Computed values

* InPdPr (space group P-62m): DFT (r2SCAN) density of states at the Fermi energy 0.90 per eV per atom
* AlCdNaF6 (space group Pnma), (011) surface: DFT (r2SCAN) surface ionisation energy 8.73 eV
* BiZn2Au (space group P2_1/m): r2SCAN+rVV10 mass density 10.91 g/cc, energy above the lowest-energy combination of other phases 29 meV/atom, atomization energy per atom 2.55 eV per atom, total density of states (TDOS) at EF 0.27 per eV per atom
* AgPd(IO3)3 (space group P-1): r2SCAN+D4 atomic volume 15.3 A^3/atom; vs experiment: volume 15.61 Å³/atom (173 K, diffraction)